DFT results

K4Cu2AsSb in Amm2, -3% uniaxial strain along [100] / revTPSS / hole conductivity effective mass (directional harmonic mean) 1.566 mₑ
strontium orthovanadate in C2, #5, +1.6% biaxial strain in (001), no Poisson relaxation / DFT-PBEsol (remark: doubtful) / hole conductivity effective mass (directional harmonic mean) 2.912 mₑ
KAcPb2Se4 in I4/mmm / DFT-r2SCAN / hole conductivity effective mass (directional harmonic mean) 0.203 mₑ
Al2SeS in P2/m, #10 / revTPSS / hole conductivity effective mass (directional harmonic mean) 1.027 mₑ
Mn2SiSe4 in I-42m, #121 / DFT (LDA) (remark: doubtful) / hole conductivity effective mass (directional harmonic mean) 1.776 mₑ
PF4 in P1, on the lattice of AsF4 / vdW-DF-C09 (remark: doubtful) / hole conductivity effective mass (directional harmonic mean) 6.401 mₑ
Ca8Te3SeF8 in C2/m, #12, at the lattice parameters of Ca8Te3SeH8 / DFT-PBEsol (remark: doubtful) / hole conductivity effective mass (directional harmonic mean) 0.509 mₑ
Ga3Al4P6As in R3m, #160 / DFT-PBEsol / hole conductivity effective mass (directional harmonic mean) 0.270 mₑ / Hill shear modulus 47.33 GPa / E_VRH 119.5 GPa / C11 156.0 GPa / C12 52.60 GPa
indium monoselenide in C2/m, #12, ε_biax = -1% in the (100) plane / optPBE-vdW / hole conductivity effective mass (directional harmonic mean) 0.298 mₑ / E_strain 0.831 meV per atom / average in-plane stress (tensile positive) -0.445 GPa [experiment: unstrained InSe (gamma-rhombohedral, R3m): hole mass 0.17 m_e (along c, quoted measured value from earlier work)]
vanadium pentoxide in C2/c, #15, at the lattice parameters of Ta2O5 / DFT-r2SCAN / hole conductivity effective mass (directional harmonic mean) 1.980 mₑ
KAgO2 in C2/m, #12 / SCAN / hole conductivity effective mass (directional harmonic mean) 1.748 mₑ
CuAgB2O4 in C2, #5 / r2SCAN+D3(BJ) / hole conductivity effective mass (directional harmonic mean) 2.573 mₑ / Γ-point frequency of the computational cell's topmost phonon branch 1270 cm^-1 / alloy formation enthalpy from the C2/c parent compounds AgBO2 and CuBO2 26.97 meV per atom
YBO2S in Cmc21 / DFT (LDA) (remark: doubtful) / hole conductivity effective mass (directional harmonic mean) 0.893 mₑ
CsPbAs in R3m / DFT-PBEsol (remark: doubtful: it relaxed to a cell whose proportions differ from the given one's by over 8%) / hole conductivity effective mass (directional harmonic mean) 0.362 mₑ / Hill shear modulus 12.45 GPa / E_VRH 31.48 GPa / C11 40.28 GPa / C12 16.14 GPa
In2Ga2AsP2Sb in P2, #3 / DFT-r2SCAN (remark: doubtful: the gap is so narrow that the bands may be inverted) / hole conductivity effective mass (directional harmonic mean) 0.086 mₑ
titanium nitride bromide in R-3m, #166, ε_biax = -0.75% in the (0001) plane / TASK / hole conductivity effective mass (directional harmonic mean) 1.139 mₑ
LiLu2AuO2Te2 in P-4m2 / DFT-PBEsol (remark: doubtful) / hole conductivity effective mass (directional harmonic mean) 0.404 mₑ
ScGa2AlN4 in Pm, +2.25% shear strain between [100] and [010] / DFT-r2SCAN (remark: doubtful) / hole conductivity effective mass (directional harmonic mean) 0.702 mₑ
SrLi2O2 in I41/amd / DFT-r2SCAN / hole conductivity effective mass (directional harmonic mean) 1.697 mₑ
ZnMg4Se2Te3 in I-4m2 / DFT-PBEsol / hole conductivity effective mass (directional harmonic mean) 0.444 mₑ / Hill shear modulus 14.83 GPa / E_VRH 39.88 GPa / C11 68.26 GPa / C12 24.34 GPa
AlB3N3P in P-6m2, #187 / rev-vdW-DF2 (remark: doubtful: the gap is so narrow that the bands may be inverted) / hole conductivity effective mass (directional harmonic mean) 0.534 mₑ
sodium trichloride in R-3m, #166, ε_[1-100] = -1%, uniaxial / DFT-HSE06 (remark: doubtful) / hole conductivity effective mass (directional harmonic mean) 2.240 mₑ
Ag4AlGa3Se8 in C2, #5 / DFT-r2SCAN / hole conductivity effective mass (directional harmonic mean) 0.306 mₑ
C6H12N2PdS4 in P-1, at 1.5 GPa / r2SCAN+D3(BJ) / hole conductivity effective mass (directional harmonic mean) 2.294 mₑ
In3GaSe3S in Pmc21, #26 / r2SCAN+D3(BJ) / hole conductivity effective mass (directional harmonic mean) 0.279 mₑ
TlCdBiCl6 in P312 / DFT-PBEsol / hole conductivity effective mass (directional harmonic mean) 2.032 mₑ / Hill shear modulus 5.74 GPa / E_VRH 15.47 GPa / C11 32.84 GPa / C12 20.15 GPa